La2Ni2Sb [P4/mbm, #127]
functional: r2SCAN meta-GGA
La 5d PDOS at E_F (states/eV/La atom): 0.76
La 4f PDOS at E_F (states/eV/La atom): 0.096
Ni 3d PDOS at E_F (states/eV/Ni atom): 0.52
Sb 5s PDOS at E_F (states/eV/Sb atom): 0.014
Sb 5p PDOS at E_F (states/eV/Sb atom): 0.31

GdCuS2 [P21/c, #14]
functional: r²SCAN and HSE06
max. polar LO freq.: 326 cm⁻¹

Ba2Hf3S8 [C2/m], at 600 K
functional: r²SCAN+rVV10
lattice heat conductivity: 1.5 W m⁻¹ K⁻¹
monoisotopic lattice thermal conductivity: 1.5 W m⁻¹ K⁻¹
lattice thermal conductivity κ_L for 100 nm grains: 1.1 W m⁻¹ K⁻¹
lattice thermal diffusivity (D_lat): 0.99 mm²/s
volumetric heat capacity at constant volume: 1.51 MJ/(m³ K)
heat-capacity-weighted anharmonic phonon linewidth as a percentage of frequency: 4.8

BaY4Si5O17 [P21/m, #11], (010) surface, terminated by a half-occupied layer of O, with O and Y beneath, from the bulk band edges
functional: r2SCAN meta-GGA
surface ionization potential (IP): 7.17 eV

a-Ta0.6Si0.4O2.3/4H-SiC heterojunction
functional: r²SCAN with hybrid band edges
remark: a learned potential made the glass; this method failed a lab check: barrier for electrons
conduction band offset (barrier for electrons): 0.847 eV

Sm2O2S (samarium oxysulfide) [P-3m1, #164]
functional: r2SCAN meta-GGA
energy separation ΔE to the next valence band: 0.00 eV

Ga3Al8 [C2/m, #12]
functional: r2SCAN meta-GGA
bulk resistivity times mean free path along the axis where the product is largest: 6.55 ×10⁻¹⁶ Ω m²

La2ZrO5 [R-3m, #166]
functional: r2SCAN meta-GGA
magnetization M: 0.00 μB/atom

Ag2BeSiS4 [I-4, #82]
functional: r2SCAN meta-GGA
ordinary index of refraction n_o (E ⊥ c): 2.454
index of refraction for c-polarized light: 2.352

Mn4OF6 [P63mc]
functional: r²SCAN+U
average Bader charge of Mn: 1.61 e
average Bader charge of O: -1.36 e
average Bader charge of F: -0.85 e

I-42m Cu2ZnGeSe4(001) on Cm InGa3N4(010) [wurtzite (11-20)]
functional: r²SCAN+rVV10 with HSE06 band edges
band offset VBM(Cu2ZnGeSe4) − VBM(InGa3N4): 0.54 eV
band offset CBM(Cu2ZnGeSe4) − CBM(InGa3N4): -0.85 eV

Sr2Pb2Cu2RuO8Cl [P4/mmm, #123]
functional: r²SCAN+U
magnetization M: 0.00 μB/atom

C3H4N3ORbS3 [P-1, #2]
functional: r²SCAN+rVV10
modulus of rigidity: 7.8 GPa
Young's modulus: 20.6 GPa
Poisson's ratio ν: 0.32
density: 2.22 g/cm^3
inverse volume compressibility: 16.8 GPa
universal anisotropy index A^U: 4.4

Cu6AlSn [Pmm2, #25]
functional: r2SCAN meta-GGA
C11: 243 GPa
C12: 96.6 GPa
C13: 99.2 GPa
C22: 184 GPa
C23: 116 GPa
C33: 192 GPa

Na2TlHgF8 [P-1, #2]
functional: r2SCAN meta-GGA
enthalpy of formation: -2.12 eV per atom

Au2O3 [Fdd2]
functional: r2SCAN meta-GGA
energy above hull (E_hull): 0.0 meV/atom
atomisation energy per atom: 3.22 eV per atom
density: 11.08 g/cm^3
DFT+SOC formation energy: -0.175 eV per atom
experiment: density = 10.61 g/cm³, formation enthalpy = -13 kJ/mol (powder, differential scanning calorimetry of thermal decomposition)